DFT results

## Ag2BaMgO8V2 in No. 147, +2.25% uniaxial strain along [1-100], other dimensions held
HSE12s results
theoretical smallest direct gap: 4.992 eV
strain energy per atom: 3.118 meV/atom
uniaxial stress (tension positive): 3.196 GPa

## S12Sn5Tl4 in No. 2
r2SCAN+rVV10 results
volume: 25.5 Å^3/atom
lab value: volume 25.54 Å³/atom (293 K, diffraction)

## In0.375Al0.625As0.3125Sb0.6875/In0.4375Ga0.5625As0.3125Sb0.6875 on GaSb(001)
HSE06 with spin–orbit coupling results
conduction band offset of In0.4375Ga0.5625As0.3125Sb0.6875 with respect to In0.375Al0.625As0.3125Sb0.6875: -0.639 eV
valence band offset of In0.375Al0.625As0.3125Sb0.6875 with respect to In0.4375Ga0.5625As0.3125Sb0.6875: -0.318 eV
theoretical Eg(In0.375Al0.625As0.3125Sb0.6875): 1.219 eV
theoretical Eg(In0.4375Ga0.5625As0.3125Sb0.6875): 0.262 eV

## NbO4Ti in No. 8
r2SCAN+U results
me* at 8° from c: 1.1 m0
electron effective mass along b: 1.2 m0
conduction-band effective mass 8° off the bc-plane normal: 10 m0

## B6Dy2Ru in No. 55
r²SCAN results
5d-projected electron count per Dy site in the occupied bands: 2.0
mean energy of the filled dysprosium 5d states measured from the Fermi level: -4.10 eV
4d-projected electron count per Ru site in the occupied bands: 7.0
mean energy of the filled ruthenium 4d states measured from the Fermi level: -3.37 eV
2p-projected electron count per B site in the occupied bands: 2.4
mean energy of the filled boron 2p states measured from the Fermi level: -4.36 eV

## Y2Au3Ga5 in P-4m2
r²SCAN results
EFG Vzz (Y): 4.91 ×10²¹ V/m²
Y-site field-gradient asymmetry parameter: 0.13

## CsO6UV (021) surface in No. 14, outermost layer a half layer of O, subsurface Cs
r²SCAN results
E_surf: 0.59 J/m²

## Ga2Mg4Pd in No. 65
r²SCAN results
Re(ε) at 633 nm: -13
imaginary permittivity ε″ at 633 nm: 19

## SiSe2 in I-42d, As on Si's site
HSE06 results
(1+/0) donor level above the valence band: 1.39 eV
(1+/0) donor level below the conduction band: 1.89 eV
(0/1-) acceptor level above the valence band: 1.66 eV
(0/1-) acceptor level below the conduction band: 1.61 eV

## Al7Ba2Zn in No. 115
SevenNet-0 (machine-learned potential) results
frequency of the lowest Γ-point optical mode (negative values denote imaginary frequencies): 28.78 cm-1

## C14H14Br2N6O in No. 2
r2SCAN+rVV10 results
splitting of the top two valence bands: 0.00 eV

## LiNbPt2 in P4/mmm, +1% biaxial strain in the (001) plane
r²SCAN results
lattice parameter a: 2.906 Å
unit-cell parameter c: 6.892 Å
mass density: 13.98 g/cm³
mean distance to the closest neighbouring atom: 2.633 Å
shortest Li nearest-neighbour distance: 2.581 Å
longest center-to-vertex distance in the Li coordination polyhedron: 2.906 Å

## Al2Pd4ScTi in No. 123
r²SCAN results
elastic constant C11: 233 GPa
elastic constant C12: 99.5 GPa
elastic constant C13: 137 GPa
elastic constant C33: 186 GPa
elastic constant C44: 59.5 GPa
elastic constant C66: 29.6 GPa

## Cu2ZnHfS4 in I-42m
r²SCAN results
minimum Cu–S interatomic distance: 2.31 Å
minimum Zn–S interatomic distance: 2.34 Å
minimum Hf–S interatomic distance: 2.41 Å

## AuFeO2 in No. 194
r2SCAN+U results
bulk modulus K: 165 GPa

## Au3Ag2 in C2/m, +2.4% biaxial strain in the (001) plane, other dimensions held
r²SCAN results
mean distance to the closest neighbouring atom: 2.921 Å
shortest Ag nearest-neighbour distance: 2.939 Å
longest center-to-vertex distance in the Ag coordination polyhedron: 2.981 Å

## GaLa2Ni2 in No. 65
r²SCAN results
EFG Vzz (La): -6.76 ×10²¹ V/m²
La-site field-gradient asymmetry parameter: 0.64
abs(CQ) for La: 33.7 MHz
highest NQR transition frequency for La: 6.90 MHz
EFG Vzz (Ni): 6.07 ×10²¹ V/m²
Ni-site field-gradient asymmetry parameter: 0.53

## half-Heusler BiLuNi
r2SCAN with spin–orbit coupling results
remark: The undoped crystal's own electrons and holes change the coefficient by 10 μV/K or more up to 10¹⁹ per cm³ at 300 K, up to 10²⁰ at 600 K and up to 10²⁰ at 900 K, and the second set's often at heavier doping and lower temperature too. Those values, of which some even have their sign reversed, hang on the gap, and on giving electrons and holes the same relaxation time. HSE06 gives these bands a gap of 0.09 eV
undoped Seebeck coefficient at 300 K in the density-of-states scattering model: 246 uV/K
undoped Seebeck coefficient at 600 K in the density-of-states scattering model: 145 uV/K
undoped Seebeck coefficient at 900 K in the density-of-states scattering model: 106 uV/K

## Co5Sc4Ti in No. 123
r2SCAN with spin–orbit coupling results
spin magnetization: 0.13 T

## CdCu2Se4Ti in No. 38
r2SCANh results
theoretical band gap Eg: 0.56 eV

## cubic Cu(111) on a monoclinic LaVO4(011) substrate
r2SCAN+rVV10 results
shortest film–substrate distance: 2.05 Å
interface dipole potential step ΔV: 0.841 eV

## C5Hf4Zr (110) surface in No. 87, 20.7 Å film
HSEsol results
electronic density of states near the Fermi level (within about 0.2 eV): 0.089 states/eV per atom

## Cu2O2Sr in No. 141
r2SCAN with spin-orbit coupling results
Rashba-like share of the spin pattern at the bottom of the conduction band (r2SCAN meta-GGA): 0.00 %
valley splitting at the valence band maximum (r2SCAN): 0.000 meV

## AsMn2Pd5 in No. 55
r²SCAN results
heat of formation: -0.45 eV/atom

## Ca4Al6O12Te in I-43m
r²SCAN results
maximum n³r/ε with ε along the applied field: 0.13 pm/V
RI: 1.697

## Mg4Mn6O15Rb in No. 229
r²SCAN results
heat of formation: -2.40 eV/atom

## AgGa3Sr in No. 119
r²SCAN results
average Sr Bader charge: 1.38 e
average Ag Bader charge: -0.52 e
average Ga Bader charge: -0.29 e

## chalcopyrite CuAlSe2 in I-42d
r2SCAN-L results
volume: 21.8 Å^3/atom
lab value: volume 21.54 Å³/atom (diffraction)

## Ba4MgO12Sb3 in No. 229
r²SCAN results
5p-projected electron count per Ba site in the occupied bands: 5.9
mean energy of the filled barium 5p states measured from the Fermi level: -13.44 eV
5s-projected electron count per Sb site in the occupied bands: 0.9
mean energy of the filled antimony 5s states measured from the Fermi level: -9.91 eV
5p-projected electron count per Sb site in the occupied bands: 1.1
mean energy of the filled antimony 5p states measured from the Fermi level: -7.47 eV

## Cr2Si3Ti3 in No. 193
r²SCAN results
3d-projected electron count per Ti site in the occupied bands: 3.0
mean energy of the filled titanium 3d states measured from the Fermi level: -1.93 eV
3d-projected electron count per Cr site in the occupied bands: 5.3
mean energy of the filled chromium 3d states measured from the Fermi level: -2.29 eV
3p-projected electron count per Si site in the occupied bands: 3.0
mean energy of the filled silicon 3p states measured from the Fermi level: -3.76 eV

## InRh4Sn3Sr2 in No. 115
r²SCAN results
Re(ε) at 633 nm: -6.4
imaginary permittivity ε″ at 633 nm: 14

## Rh4Sc5Si10 in No. 127
r²SCAN results
remark: has imaginary modes; without LO-TO splitting
highest-frequency Γ mode without LO–TO splitting: 491 cm-1